Computed values

AlGa3P4 [I-42m, #121], Ga_i defect / r2SCAN with HSE06 band edges / transition level ε(+/0) measured from the VBM 2.24 eV / transition level ε(+/0) measured down from the CBM 0.04 eV
BaGe6N8 [Imm2] / DFT (r2SCAN) / Raman shift of the strongest line 593 cm^-1 / % of total integrated Raman intensity in the dominant peak 21 / scattering efficiency per unit path length and solid angle of the strongest Raman peak 130 ×10⁻⁹ per cm per sr / combined scattering efficiency of all Raman-active modes 610 ×10⁻⁹ per cm per sr / average electronic permittivity ε_el 5.12
glassy Nb0.66Ta0.13Zn0.08Te0.13Ox / r2SCAN+rVV10 (remark: a learned potential made the glass; this method failed its lab check; its conductivities tend to be low) / κ_AF(300 K) 0.713 W/m-K / α(300 K) 0.334 mm²/s
copper zinc tin sulfide [P-42c, #112], electron transport / r2SCAN with spin–orbit coupling (remark: The undoped crystal's own electrons and holes change the coefficient by 10 μV/K or more up to 10¹⁸ per cm³ at 600 K and up to 10¹⁹ at 900 K, and the second set's often at heavier doping and lower temperature too. Those values hang on the gap, and on giving electrons and holes the same relaxation time. r2SCAN usually makes a gap too narrow. HSE06 gives these bands a gap of 1.28 eV) / absolute Seebeck coefficient S(T = 900 K) at doping level N = 1e+18 cm⁻³ -194 μV/K / absolute Seebeck coefficient S(T = 900 K) at doping level N = 1e+19 cm⁻³ -220 μV/K / absolute Seebeck coefficient S(T = 900 K) at doping level N = 1e+20 cm⁻³ -136 μV/K
Hf3InN [Pm-3m] / vdW-DF-cx / calculated VBM–CBM gap 0.0 eV
Na3VSi4O11·H2O [P-1, #2] / r2SCAN+U / per-atom electron population of the occupied O(2p) states 5.2 / VBM-referenced center of mass of the occupied O 2p partial DOS -4.82 eV
glassy Ti–Zr–Y–N (55 at.% Ti, 14 at.% Zr, 12 at.% Y and 19 at.% N) / DFT (r2SCAN) (remark: a learned potential made the glass; some cells are partly ordered) / harmonic vibrational heat capacity per unit mass at 100 K 0.233 J/g·K / harmonic vibrational heat capacity per unit mass at 150 K 0.315 J/g·K / harmonic vibrational heat capacity per unit mass at 200 K 0.364 J/g·K / harmonic vibrational heat capacity per unit mass at 250 K 0.395 J/g·K / harmonic vibrational heat capacity per unit mass at room temperature 0.415 J/g·K / harmonic vibrational heat capacity per unit mass at 400 K 0.439 J/g·K
cesium dodecachloro-closo-dodecaborate [R-3, #148] / DFT (r2SCAN) / stiffness coefficient c11 13.4 GPa / stiffness coefficient c12 6.5 GPa / stiffness coefficient c13 3.9 GPa / stiffness coefficient c33 8.2 GPa / stiffness coefficient c44 3.3 GPa / stiffness coefficient c14 -0.9 GPa
La2OC2N4 [C2/c, #15] / DFT (r2SCAN) / wavenumber of the highest-lying longitudinal polar phonon 2120 cm^-1
Cu3P11 [Cm, #8] / hybrid DFT (HSE06) / ε_∞ 10.7 / refractive index n 3.27 / refractive index anisotropy (Δn) 0.108 / normal-incidence reflectance below the band gap 0.282 / high-frequency polarizability α_∞ 45.9 Å³ per formula unit
Sr4Zr3TiO12 [P-1] / DFT (r2SCAN) / stiffness coefficient c11 281 GPa / stiffness coefficient c12 112 GPa / stiffness coefficient c13 107 GPa / stiffness coefficient c22 270 GPa / stiffness coefficient c23 101 GPa / stiffness coefficient c33 295 GPa
Zr5Te4 [I4/m, #87] / DFT (r2SCAN) / ħω_ph at 50% of cumulative ρ(77 K) 12 meV
AuGaY2 [Amm2, #38] / DFT (LDA) / cell volume per atom 22 Å³/atom
TiLa3K3S8 [R-3m, #166] / r2SCAN+rVV10 / size of the La NMR quadrupolar coupling C_Q 51.7 MHz / highest ν_NQR(La) 11.0 MHz / V_zz(Ti) 0.11 ×10²¹ V/m² / EFG asymmetry parameter η at the Ti site 0.00 / size of the Ti NMR quadrupolar coupling C_Q 0.656 MHz / highest ν_NQR(Ti) 0.140 MHz
CaIn4Sn [Cmcm] / DFT (r2SCAN) / stiffness coefficient c44 2.7 GPa / stiffness coefficient c55 11.1 GPa / stiffness coefficient c66 14.4 GPa
In3Rh2Ti3 [P-62m, #189] / DFT (PBEsol) / density of states N(E) averaged over approximately E_F ± 0.4 eV 0.688 states/eV per atom
C2H12Fe2N2O10P2 [P2_1/c, #14] / r2SCAN+U+rVV10 / hull distance 60 meV atom⁻¹ / density ρ 2.62 g cm⁻³
Ni6YSi4 [P-6m2, #187] / DFT (r2SCAN) / Y 4d contribution to N(E_F) in states per eV per Y atom 0.63 / Ni 3d contribution to N(E_F) in states per eV per Ni atom 0.52 / Si 3p contribution to N(E_F) in states per eV per Si atom 0.29
In3Y2LaSe6 [C2/m, #12] / DFT (r2SCAN) / ΔE_f -1.5 eV/atom
GeSeS [P2/m, #10] / rVV10 / cell volume per atom 22 Å³/atom
Pb7Sn3 [C2/m], -1% biaxial strain in the (001) plane / PET-OMAD-S (machine-learned potential) / minimum optical phonon frequency ω_min at the Γ point (imaginary modes negative) 25.13 cm^-1
titanite (calcium titanosilicate) [C2/c, #15], N_O defect, 8f site at (0.1, 0.21, 0.62) / DD-RSH-CAM (remark: further charges may be stable) / transition level ε(3+/2+) measured from the VBM 1.82 eV / transition level ε(3+/2+) measured down from the CBM 4.53 eV / transition level ε(2+/-) measured from the VBM 3.10 eV / transition level ε(2+/-) measured down from the CBM 3.25 eV
InN [F-43m] / TPSS / cell volume per atom 16 Å³/atom; vs measured: InN (P63mc): volume 15.39 Å³/atom (diffraction)
AgGeSb [P6_3mc, #186], same cell size and shape as NaGeSb / DFT (PBEsol) (remark: without LO-TO splitting) / maximum zone-center phonon frequency (no LO-TO splitting) 161 cm^-1